Simulation summary

Crystal  Symmetry  observed  Theory  Result
Cd3ZnS4  P-43m  -  r2SCAN  largest squared electromechanical coupling factor for thickness-shear vibration 2.9 %; largest thin-film piezoelectric coefficient e_31,f 0.29 C m⁻²; largest energy harvesting figure of merit e_31,f²/ε 1.0 GPa
NbMnFe  Imma  -  HSE06  theoretical bandgap energy 0.0 eV
copper zinc tin sulfide  Pmn21  -  r2SCAN  mean Bader atomic volume of copper 13.9 Å3; mean Bader atomic volume of zinc 13.2 Å3; mean Bader atomic volume of tin 18.5 Å3; mean Bader atomic volume of sulfur 24.8 Å3
elpasolite CABB  -  C44 10.1 GPa (single crystal, 293 K, Brillouin light scattering)  B3LYP  single-crystal elastic constant C33 26.1 GPa; single-crystal elastic constant C44 6.3 GPa; single-crystal elastic constant C66 6.3 GPa
Mg2ZnNiO4  P2/m  -  r2SCAN+U  separation of the two highest valence bands in the VBM spin channel 0.00 eV
TiFe2Al5  I4/mmm  -  r2SCAN  plasma frequency 3.25 eV; √⟨v_F²⟩ 3.46 ×10⁵ m/s; ρ_0 × λ 20.0 ×10⁻¹⁶ Ω m²; minimum plasma frequency 2.28 eV; ω_p,max 3.64 eV; best-axis ρλ 16.6 ×10⁻¹⁶ Ω m²
Ta2Ru5Co  P4/mmm  -  PET-OMat-S (machine-learned potential)  V/N 14 Å³/atom
ordered Hg0.5Zn0.5Te  Cm  -  r2SCAN+rVV10  incompressibility 47 GPa